Computed values

r2SCAN+rVV10 run on triclinic GaC2H6TeCl (P1) finished: volume = 14.4 Å³/atom
r²SCAN run on tetragonal SrNi2Zn2 (I4/mmm) finished: volume = 17.4 Å³/atom
r2SCAN+rVV10 run on ZnAlAsSe (R3m) finished: volume = 22.6 Å³/atom
r2SCAN+U run on monoclinic CaFeP4O12 (C2/c) finished: volume = 13.0 Å³/atom
SCAN0 run on zinc blende InN, biaxially strained by -0.8% in the (001) plane finished: volume = 15.1 Å³/atom; vs lab value: unstrained InN (P63mc): volume 15.39 Å³/atom (diffraction)
PET-OMAD-S (machine-learned potential) run on tetragonal AgCu8 (I4/mmm), biaxially strained by +1.6% in the (001) plane finished: volume = 12.0 Å³/atom
rVV10 run on cubic C4H12Br4FeP (F-43m) finished: volume = 14.8 Å³/atom
MACE-MPA-0 (machine-learned potential) run on B19 VPt (Pmma), +1.6% uniaxial strain along [010] finished: volume = 14.4 Å³/atom; vs lab value: unstrained VPt (P4/mmm): volume 14.08 Å³/atom (diffraction)
r²SCAN run on cubic Ru2FeAl (Fm-3m), biaxially strained by +1.6% in the (110) plane (remark: not the ground state) finished: volume = 13.4 Å³/atom
r2SCAN+rVV10 run on hexagonal AgBiTeSe (P63mc) finished: volume = 29.9 Å³/atom
HSEsol run on Cd4As2I3 (Pa-3) finished: volume = 30.3 Å³/atom; vs lab value: volume 30.46 Å³/atom (diffraction)
HSE run on B2 RhAl (Pm-3m) finished: volume = 13.1 Å³/atom
PET-OMAD-S (machine-learned potential) run on TlI-type SnS finished: volume = 23.0 Å³/atom; vs lab value: SnS (Pnma): volume 24.54 Å³/atom (diffraction)
r2SCAN+U run on Tl2MoCl2F4 (C2/m) finished: volume = 21.0 Å³/atom
r²SCAN run on tetragonal ZrTa7 (P4/mmm) finished: volume = 18.6 Å³/atom
r²SCAN run on rhombohedral BaMg2(AsO4)2 (R-3) finished: volume = 13.0 Å³/atom
rev-vdW-DF2 run on triclinic PdPtSe2O6 (P-1), [001] axis strained uniaxially by -3% finished: volume = 15.2 Å³/atom
r2SCAN+rVV10 run on trigonal Cu2B3N3I2 (P321) finished: volume = 17.1 Å³/atom
WC run on monoclinic PbB2SeS3 (C2) finished: volume = 19.4 Å³/atom
r²SCAN run on trigonal LiLaPt2Ge2 (P-3m1) finished: volume = 18.6 Å³/atom
LDA run on tetragonal Ti2C (P42/mnm) finished: volume = 12.6 Å³/atom
HISS run on Nb2Cr3Mo (R-3m) finished: volume = 14.3 Å³/atom
GGA-PBEsol run on trigonal PtPd2 (P-3m1), biaxially strained by +3% in the (0001) plane finished: volume = 15.1 Å³/atom
r²SCAN run on monoclinic LiAlSe2 (Cm) finished: volume = 23.0 Å³/atom
r²SCAN run on Au2RuMoO6 (P3) finished: volume = 13.3 Å³/atom
r2SCAN+U run on monoclinic Li2V(CO3)2 (P21/c) finished: volume = 10.2 Å³/atom
r²SCAN run on trigonal CaGeIrO6 (P-31c) finished: volume = 12.3 Å³/atom
MACE-MPA-0 (machine-learned potential) run on tetragonal CsRb3Pd2H8 (P-4), P = 2 GPa finished: volume = 20.2 Å³/atom
r2SCAN+rVV10 run on rhombohedral RbBiSe2 (R-3m) finished: volume = 31.6 Å³/atom
r²SCAN run on hexagonal SiAs2O7 (P63/m) finished: volume = 12.9 Å³/atom
r2SCAN+rVV10 run on cubic Mg (Fd-3m) finished: volume = 23.1 Å³/atom; vs lab value: Mg (P63/mmc): volume 23.24 Å³/atom (diffraction)
r2SCAN+rVV10 run on cubic ZnCr2O4 (Fd-3m) finished: volume = 10.2 Å³/atom; vs lab value: volume 10.32 Å³/atom (298 K, diffraction)